DFT results

With PBEsol, we obtain for vacancy-ordered double perovskite Rb2SnCl6 (space group Fm-3m) (at 0.5 GPa) a lowest optical phonon frequency at Γ (imaginary shown as negative) of 28.92 cm⁻¹.

With LDA, we obtain for an isolated sheet of 3R-ZnIn2S4 (1-layer slab) a cleaving energy of 0.60 J/m2.

With r2SCAN+rVV10, we obtain for RbY2SbS5 (space group P21/m) a density ρ of 3.55 g/cm³ and a cohesive energy per atom of 4.77 eV/atom.

Calculations on KPt2P (space group P63/mmc) with r²SCAN yield a B_0 of 56 GPa.

Calculations on Li3Sn (space group Fm-3m) with r²SCAN yield a ΔH_f of -0.42 eV/atom.

With r2SCAN with independent particles and HSE06's gap, where absorption reaches 1 per μm, we obtain for Sr5Hg7Ti12O36 (space group Immm) an absorption onset (α = 1 μm⁻¹) of 3.24 eV.

Calculations on Ac2Th2O6Te (space group I4/mmm) with r²SCAN yield an energy separation between the highest and second-highest valence bands at the VBM k-point of 1.35 eV, a smallest splitting between the lowest and next conduction bands near the conduction band minimum of 0.44 eV, a closest approach in energy of the top valence band to the next lower band around the VBM of 0.00 eV, an energy of the lowest opposite-spin conduction state above the conduction band minimum of 0.00 eV and an absolute VBM offset between spin channels of 0.00 eV.

Calculations on lautite (CuAsS) (space group Pnma) (+1% isotropic strain within the (001) plane) with r²SCAN yield a mean atomic volume of 19.4 Å³ per atom. Experimentally, unstrained CuAsS (Pnma) has a volume of 19.37 Å³/atom (diffraction).

With r2SCAN+rVV10, we obtain for CsErS2 (space group R-3m) a ΔH_f of -2.17 eV/atom.

Calculations on Ag3O (space group P-3m1) with r²SCAN yield a mean atomic volume of 14.9 Å³ per atom. Measurements on Ag3O (P-31m) find a volume of 15.16 Å³/atom (diffraction).

With MACE-MPA-0 (machine-learned potential), we obtain for epsilon-NbN (relaxed from P63/mmc polymorph 1) a mean atomic volume of 10.9 Å³ per atom. Experiment gives NbN (Fm-3m) a volume of 10.50 Å³/atom (diffraction).

With VASP (PBE), we obtain for Au on Pd(100) at −2% strain, at 320 K and 0.3 ML/s an energy barrier for adatom migration on a terrace of 0.552 eV, an energy barrier for descending a step of 0.488 eV, a common logarithm of the number of islands per square centimeter of 12.74, a bare seed fraction at 1 ML of 7.07 % and a fraction of atoms that exchange places with seed atoms of 0.0 %.

Calculations on SrPt3In2 (space group P6mm) with PBEsol with the coupling to phonons yield a linear specific heat coefficient of 4.89 mJ/(mol K²).

Calculations on anatase TiO2 (space group I41/amd) (at p = 3 GPa) with PET-OMAD-S (machine-learned potential) yield a lowest optical phonon frequency at Γ (imaginary shown as negative) of 134.5 cm⁻¹, a mean phonon thermal conductivity κ_ph at a temperature of 300 K of 9.468 W/(m·K), a phonon thermal conductivity κ_ph in the plane normal to c at 300 K of 11.30 W/(m·K), a c-axis phonon thermal conductivity κ_ph at T = 300 K of 5.797 W/(m·K) and a lattice thermal conductivity (κ_xx + κ_yy + κ_zz)/3 at 300 K with one isotope per element of 9.497 W/(m·K). When TiO2 (I41/amd) is measured, the thermal conductivity is 13.9 W/(m K) (film, 345 nm, in the basal plane, 295 K, beam-offset time-domain thermoreflectance) and the thermal conductivity is 4.3 W/(m K) (film, 345 nm, along c, 295 K, time-domain thermoreflectance). When TiO2 (anatase, I41/amd) is measured, the thermal conductivity is 5.7 W/(m K) (300 nm polycrystalline sputtered film, through-thickness, electrical conductivity below 3 S/m, pulsed light heating thermoreflectance).

Calculations on BN (space group F-43m) (-4.5% isotropic strain within the (001) plane) with PBE yield an energy difference ΔE with respect to the unstrained lattice of 72.40 meV/atom and a mean in-plane normal stress in the tension-positive convention of -46.03 GPa.

Calculations on LiThB (space group P-62m) with PBE yield a mean atomic volume of 17.3 Å³ per atom.

With r²SCAN, we obtain for Ga4(BO3)3F3 (space group P2) a net magnetic moment μ of 0.00 μB per atom.

With r²SCAN, we obtain for Nd2Ti3O9 (space group C2/c) a mean atomic volume of 12.3 Å³ per atom.

Calculations on hcp Mg with EAM (force field) yield a lowest optical phonon frequency at Γ (imaginary shown as negative) of 112.8 cm⁻¹.

With r²SCAN, we obtain for Li2CaSiO4 (space group Pmn21) a d_h of 0.2 pC/N, a lowest eigenvalue of the piezoelectric strain tensor d_3jk (field along polar axis 3) of -5.4 pC/N, a largest shear piezoelectric strain constant of 43.4 pC/N and a max. thickness-shear k² of 22.9 %.

Calculations on Cs2AgSbCl6 double perovskite with HSE06 yield a calculated smallest direct band-gap energy E_g,dir of 3.26 eV.

With PBEsol, harmonic, we obtain for BaGa2Te4 (space group I422) (element: Ba) a lowest zone-centre optic phonon frequency in PBEsol (negative values denote imaginary modes) of 27 cm⁻¹, a PBEsol wavenumber of the highest mode at q = 0 with no LO-TO correction of 227 cm⁻¹, a min ω_ph(q) over cell-doubling q (PBEsol, < 0 if imaginary) of 27 cm⁻¹, a GGA-PBEsol frequency of the leading phonon instability (negative, 0 if absent) of 0 cm⁻¹, a highest phonon frequency calculated with PBEsol of 230 cm⁻¹ and a mean vibrational frequency calculated with the PBEsol functional of 108 cm⁻¹.

Calculations on PtBr2 (space group C2/m) with rev-vdW-DF2 yield a density ρ of 7.23 g/cm³ and an E_compound − E_competing phases of 82 meV/atom. In the lab, PtBr2 (phase not stated) shows a density of 6.65 g/cm³ (298 K).

Calculations on V3Ru2Rh4Ga3 (space group P-3m1) with r²SCAN yield a maximum atomic magnetic moment μ_max of 1.44 Bohr magnetons, a magnetization of 0.29 T, a magnitude of the spin polarisation P at the Fermi energy of 93 % and a FM stabilisation energy against the most favourable competing order of 15.5 meV per magnetic atom.